Calculated properties

formula & symmetry & system & theory & result & experiment \\
\hline
zinc-blende GaAs & F-43m & B on Ga's site next to O on As's site & HSE06 & (-/+) charge transition level above the VBM 0.69 eV; (-/+) charge transition level below the CBM 0.66 eV & - \\
YSeO3F & P21/m & +0.75% uniaxial strain along [100] & PET-MAD-S 1.6 (machine-learned potential) & atomic volume 16.8 Å^3/atom & - \\
La₂CuFeO₆ & R3̄ & - & HSEsol & computed bandgap energy 1.43 eV & - \\
CsTlBr₄ & P2₁/c & - & G0W0@r2SCAN (with r2SCAN's spin-orbit coupling added) & computed direct QP gap (G₀W₀+SOC) 3.77 eV; computed difference between the direct and fundamental band gaps (G0W0+SOC) 0.00 eV & - \\
γ-CsPbI₃ & - & - & BEEF-vdW & formation energy from the elements -1.08 eV/atom & formation enthalpy = -538.9 kJ/mol (solution calorimetry in DMSO) \\
Pd₁₄ZnAs & Amm2 & - & r2SCAN & Pd-4d N(EF) per eV per Pd atom 1.06; Zn-3d N(EF) per eV per Zn atom 0.010; As-4s N(EF) per eV per As atom 0.085; As-4p N(EF) per eV per As atom 0.28 & - \\
PtAs2 & Pa-3 & - & r2SCAN & elastic constant C11 332 GPa; elastic constant C12 62.8 GPa; elastic constant C44 80.8 GPa & - \\
NiPt₁₅Si₈ & I4̄m2 & - & r2SCAN & atomic volume 15.3 Å^3/atom & - \\